When Au2 F8 Sn1 (#2) is calculated with r2SCAN + SOC (remark: The undoped crystal's own electrons and holes change the coefficient by 10 μV/K or more up to 10¹⁸ per cm³ at 900 K, and the second set's often at heavier doping and lower temperature too. Those values hang on the gap, and on giving electrons and holes the same relaxation time. r2SCAN usually makes a gap too narrow. HSE06 gives these bands a gap of 3.03 eV; The holes are so heavy that they may hop rather than move in bands, which the calculation assumes), the thermoelectric power of the undoped crystal at 900 K with density-of-states scattering is -943 μV/K. We ran OFR2 on rock-salt SrS (Fm-3m) and found that its computed band gap is 2.58 eV. Experimentally, it has a band gap of 4.32 eV (an indirect gap, at an unstated temperature). When Sb2Te3(0001) with a WN(0001) overlayer is calculated with r2SCAN+rVV10 (remark: this method failed a lab check: work of separation), the ideal work of separation is 1.93 J/m². When N6 Nb1 Ti2 V3 (#146) is calculated with GGA-PBEsol, the resistivity ρ at 300 K is 33.1 μΩ cm.